DFT results

crystal	space group	system	theory	remark	calculated energy band gap [eV]	experiment
In2Ga2TeSe2S	Cm	-	vdW-DF3-opt1	-	0.51	-
NdDy3S6	P21/m	-	r²SCAN	4f levels left out	1.33	-
Y-Fe-In compound YFeIn	No. 12	at 8 GPa	r²SCAN	-	0.00	-
Hf2ZrVN4	P4mm	-	HSE06	not the ground state	0.00	-
MoTeSe	No. 150	-	HSE06	-	1.20	-
orthorhombic CrSmO₃	-	-	HSEsol	4f levels left out	4.28	-
zirconium vanadium molybdenum nitride Zr₂VMo₃N₆	No. 149	-	HSE06	-	0.00	-
barium titanium iridium oxide Ba₄TiIr₂O₁₂	No. 166	-	HSE06	-	1.88	-
ordered Cd₀.₅Zn₀.₅Se₀.₅Te₀.₅	No. 25	+3% biaxial strain in the (001) plane, other dimensions held	r²SCAN	-	0.90	-
NbAlPbSrO₆	No. 216	-	DSH	-	4.85	-
Sc-Rh-Sn compound ScRh₄Sn₃	No. 139	-	r²SCAN	-	0.00	-
KLiCoO3	Cmcm	-	HSE06	-	1.93	-
La₂AsTe	No. 59	-	HSE03	-	0.00	-
ordered HfS₀.₅Se₁.₅	No. 6	-	rVV10	-	0.50	HfS0.5Se1.5 (alloy, P-3m1): band gap = 1.35 eV (300 K, optical absorption edge)
CdCoF6	R-3	-	HSE06	-	3.69	-
ZrSe3	P21/m	+0.8% uniaxial strain along [001]	LDA	-	0.41	unstrained ZrSe3 (P21/m): band gap = 1.1 eV (single crystal, 295 K, optical absorption)
Y3PtNi2	P4/mmm	-	BEEF-vdW	-	0.00	-
magnesium silver fluoride Mg₂AgF₅	No. 63	-1% biaxial strain in the (001) plane	HISS+SOC	-	5.27	-
Ti3CS3	P21/m	-	HSE06	-	0.00	-
Zr₃GeO₈	No. 121	+0.75% shear strain between [001] and [110]	HSE06	-	5.73	-
Cu2CoF6	C2/m	-	HSE06	-	4.22	-
Mn-Pd-Ag compound Mn₂Pd₆Ag	No. 12	(1 0 0)-oriented surface, 8.2 Å film	r²SCAN	not the ground state	0.00	-
ordered In₀.₈Al₀.₂P₀.₆As₀.₄	No. 119	-	M06-2X	-	3.66	-
strontium plutonium rhenium nitride Sr₃PuRe₂N₈	No. 164	-	HSE06	-	2.13	-
USc2C3	Immm	-	HSE06	-	0.22	-
PdCuZnAl	P4mm	(110) surface, 6.4 Å film	PBEsol	-	0.00	-
LiRhS2	R-3m	-	HSE06	-	2.04	-
gadolinium copper manganese germanide GdCuMnGe₂	No. 119	-2.4% biaxial strain in the (100) plane	PBEsol+U	-	0.00	-
strontium lanthanum titanium nitride SrLaTiN₃	No. 15	-	r²SCAN	-	2.31	-
C₂H₈ClN₅O	No. 2	at 6 GPa	LDA	-	4.10	-
Sr2AgHgBi2	P3m1	1 + 1 superlattice	optB88-vdW	-	0.00	-
antiperovskite Ca3SnO	Pm-3m	+0.75% biaxial strain in the (110) plane	PBE0	-	1.09	-